Computed values

crystal	symmetry	functional	estimated E$_{em}$ (Ce³⁺, 5d→4f) [eV]
tetragonal AlLiN$_4$PY	I$\bar{4}$, tetragonal	an estimate of Ce³⁺'s light (PBEsol ΔSCF and a learned potential's force constants, scaled to measurement)	2.44
orthorhombic calcium thorium phosphate	Pnma, orthorhombic	an estimate of Ce³⁺'s light (r²SCAN+U ΔSCF and a learned potential's force constants, scaled to measurement)	3.98
Sr5Ga6O14	P21/c	an estimate of Ce³⁺'s light (PBEsol ΔSCF and a learned potential's force constants, scaled to measurement)	2.63
tetragonal AlLaLiN$_4$P	I$\bar{4}$, tetragonal	an estimate of Ce³⁺'s light (PBEsol ΔSCF and a learned potential's force constants, scaled to measurement)	2.39